In4Ga3AlAs8 (space group P-4m2), +3% uniaxial strain along [110], other dimensions held / HSE06 hybrid DFT / calculated minimum direct band gap 0.632 eV / strain energy 6.392 meV per atom / uniaxial tensile stress (negative in compression) 2.705 GPa
B2 potassium fluoride, (110) face, 9.0 Å film / WC (remark: doubtful: the pseudopotential, basis or grid may have caused an error) / calculated minimum direct band gap 5.740 eV; vs experimental value: bulk KF (rocksalt, Fm-3m): band gap = 10.7 eV
RbLiTa2O6 (space group #25), on the lattice of KLiTa2O6 / HSE06 hybrid DFT / calculated minimum direct band gap 3.812 eV
AgLi2PS4 (space group #121), +4.5% shear strain between [100] and [001] / optB86b-vdW / calculated minimum direct band gap 2.507 eV
C6H8N2O2 (space group P21/c) / DD-PBE0 / calculated minimum direct band gap 4.563 eV
CsICl6 (space group #148), -1.5% biaxial strain in the (0001) plane / PBEsol+D3(BJ) / calculated minimum direct band gap 2.077 eV
Li2ZnGeTe4 (space group #121) / PBE0 / calculated minimum direct band gap 1.986 eV
Cd5Hg3Se6Te2 (space group R3m), +0.75% uniaxial strain along [1-100] / HISS / calculated minimum direct band gap 0.520 eV / strain energy 0.283 meV per atom / uniaxial tensile stress (negative in compression) 0.395 GPa
YGa4AlN6 (space group #156) / vdW-DF3-opt1 / calculated minimum direct band gap 1.810 eV
HgPbZn8Se6Te4 (space group #5) / r2SCAN meta-GGA / calculated minimum direct band gap 1.178 eV
KNaCdTe2 (space group #119), on the lattice of KNaHgTe2 / GW (G0W0 from r²SCAN) / calculated minimum direct band gap 2.139 eV
C2MgN2Se2 (space group #14), at 4.5 GPa / HSE06+D3 / calculated minimum direct band gap 3.673 eV
SnPbInI7 (space group #8) / HSE06 hybrid DFT / calculated minimum direct band gap 2.152 eV
Na6S2Se (space group #139) / r²SCAN+D3(BJ) / calculated minimum direct band gap 2.870 eV
FrCdP (space group #129) / r²SCAN+rVV10 / calculated minimum direct band gap 0.594 eV
LiYS2 (space group #141) / DFT (PBEsol) / calculated minimum direct band gap 1.792 eV
AcOH (space group R-3m) / HSE06 hybrid DFT / calculated minimum direct band gap 4.861 eV
SiGe (space group #51), at 1 GPa / N12-SX / calculated minimum direct band gap 1.282 eV
Cs3SF (space group #221), on the lattice of Rb3SF / HSE06 hybrid DFT / calculated minimum direct band gap 3.538 eV / median ħω of optical transitions 8.511 eV
Sr3Sc2O6 (space group I4/mmm), -1.2% biaxial strain in the (001) plane / HSE06 hybrid DFT / calculated minimum direct band gap 4.001 eV
Zn4InGaO7 (space group #194) / rMGGAC / calculated minimum direct band gap 1.716 eV
C7H9NO6S (space group #2), at 0.5 GPa / HSE06+D3(BJ) / calculated minimum direct band gap 4.351 eV
Hf3Zr2S6Se4 (space group P3m1), at 2 GPa / MGGAC / calculated minimum direct band gap 1.296 eV
germanium carbide (space group #156), at 20 GPa / GW (G0W0 from PBE) / calculated minimum direct band gap 4.330 eV
zinc-blende magnesium selenide, -1.5% biaxial strain in the (110) plane / WC / calculated minimum direct band gap 2.467 eV; vs experimental value: unstrained MgSe (zinc blende, F-43m): band gap = 4.05 eV (300 K)
KAg2RhF6 (space group R-3), on the lattice of RbAg2RhF6 / r2SCAN meta-GGA / calculated minimum direct band gap 2.226 eV
BaAlGaSe4 (space group #40), +3% uniaxial strain along [001], other dimensions held / DD-RSH-CAM / calculated minimum direct band gap 4.101 eV
Pb4CdS3Se2 (space group #139), -2.4% uniaxial strain along [001] / evGW0@r²SCAN / calculated minimum direct band gap 0.963 eV
gallium(III) selenide (space group #169), +1% biaxial strain in the (10-10) plane, other dimensions held / HSE06 hybrid DFT / calculated minimum direct band gap 1.907 eV / strain energy 1.204 meV per atom / average in-plane stress (tensile positive) 0.824 GPa; vs experimental value: unstrained Ga2Se3 (α, sphalerite, F-43m): smallest direct gap = 2.1 eV
BaSr2Te3 (space group #164) / r²SCAN+D3(BJ) / calculated minimum direct band gap 2.621 eV
chalcopyrite copper indium telluride / optB86b-vdW (remark: doubtful: the gap is so narrow that the bands may be crossed or inverted) / calculated minimum direct band gap 0.026 eV; vs experimental value: band gap = 0.97 eV (single crystal, 300 K, direct, n-type, In-annealed, optical absorption)
YCuOSe (space group #129) / HSE06 hybrid DFT / calculated minimum direct band gap 2.426 eV; vs experimental value: band gap = 2.58 eV (tetragonal layered LaCuOS-type, powder, diffuse reflectance)